Crystal  Space group  Case  Method  Remark  Result  expt.
Li8Sb2S7  P2, no. 3  -  r2SCAN  -  atomic volume 21.4 Å3/atom  -
ZB gallium monoarsenide  -  +4.5% biaxial strain parallel to (001)  CHGNet 0.3.0+D3(BJ) (machine-learned potential)  -  energy relative to the unstrained structure 5.609 meV atom⁻¹; average of the two in-plane principal stresses (tension taken as positive) 0.992 GPa  -
Au-Zn compound AuZn  Pm-3m, no. 221  at the lattice parameters of CuZn  PBEsol  -  mean NN distance 2.519 Å; average distance from the Au site to its 8 nearest neighbors 2.519 Å  -
AlB2-type magnesium diboride  -  -  PBEsol  -  lowest ω_opt(Γ) (< 0 if imaginary) 339.1 1/cm; electron mean free path λ (300 K) 19.49 nm  -
boron nitride (BN)  F-43m, no. 216  -  SevenNet-l3i5 (machine-learned potential)  -  atomic volume 5.9 Å3/atom  volume 5.91 Å³/atom (diffraction)
rock-salt NaF  Fm-3m  -  PBEsol  -  a 4.632 Å; mass per unit volume 2.805 g/cm3; mean NN distance 2.316 Å; shortest F–neighbor distance in the first coordination shell 2.316 Å; maximum distance from F to its first-shell neighbors 2.316 Å  a = 4.62 Å (cubic), density 2.78 g/cm³ (villiaumite)
Cs2LiIrCl6 (cesium lithium iridium chloride)  P-3m1, no. 164  -  r²SCAN+rVV10  -  magnetic moment 0.00 μB/atom  -
SrAg2GeSe4  I222, no. 23  -  PBE  -  atomic volume 26.5 Å3/atom  -
Tl2CdSiTe4  I-42m  -  HSE06  -  calculated E_g 1.06 eV  -
MgAgAs (magnesium silver arsenide)  F-43m, no. 216  -  LDA  -  atomic volume 19.2 Å3/atom  volume 20.25 Å³/atom (diffraction)
CdZnSe2 (cadmium zinc selenide)  R3m, no. 160  -  optB88-vdW  -  ΔH_f -0.65 eV/atom  -
LuMoO4(OH)  C2/c  -  DD-r²SCANH with spin-orbit coupling  -  E_g^dir − E_g (DD-r2SCANH) 0.00 eV  -
AgBaF4  I4/mcm  -  PBE  -  atomic volume 18.4 Å3/atom  -
Pd4AgCdP (palladium silver cadmium phosphide)  P4/mmm, no. 123  -  PBEsol  -  intrinsic resistivity at 300 K 11.3 μΩ·cm  -
O3-lithium chromite  -  -  HSE06  -  bandgap calculated with the HSE06 hybrid functional 4.98 eV  -
Ba2ZnN2 (barium zinc nitride)  I4/mmm, no. 139  -  r2SCAN  doubtful  orientationally averaged effective hole mass (harmonic average) 0.719 mₑ  -